DFT results

crystal	space group	case	theory	result	observed
MgZnO₂	R3m	-	PBEsol	electron band mass 0.24 m0	-
MnRh6B3	P63mc	-	r²SCAN	mean atomic volume 12 Å³/atom	-
MgNb2O4	Imm2	-	r²SCAN	heat of formation -2.7 eV atom⁻¹	-
ZrNCl (zirconium nitride chloride)	P4/nmm	-	r2SCAN+D4	density 3.34 g/cc; energy relative to the most stable decomposition products 172 meV/atom	-
LiHfRh₂	Fm3̄m	-	PBEsol	magnetization M 0.0 μB/atom	-
Sb₂O₃ (diantimony trioxide)	Pnma	-	PBE	mean atomic volume 21 Å³/atom	Sb2O3 (Fd-3m): volume 17.34 Å³/atom (diffraction)
Na3As-type sodium antimonide	-	(0001) biaxial strain, ε_∥ = +2%, ε_⊥ = 0	PBE0@PBE	theoretical band gap E_g 1.5 eV	unstrained Na3Sb (α, P63/mmc): band gap 1.1 eV
Pb₂PtI₆	P1̄	-	HSE06	theoretical smallest direct gap 2.62 eV	-
B19 MoIr	-	-	the RPA on formation and cohesion (on PBEsol's orbitals)	RPA formation energy -0.37 eV atom⁻¹	-
BaCa₃Si₂O₈	P2₁/m	-	r²SCAN	density 3.47 g/cc; energy relative to the most stable decomposition products 40 meV/atom; E_coh 6.16 eV atom⁻¹	-
delta-titanium dihydride	-	(001) biaxial strain, ε_∥ = -4.5%, ε_⊥ = 0	MACE-MPA-0 (machine-learned potential)	elastic strain energy 38.77 meV/atom; ⟨σ_∥⟩ (tension positive) -22.36 GPa	-
LiSn₂P₂	R3̄m	-	r2SCAN+rVV10	mean atomic volume 22 Å³/atom	-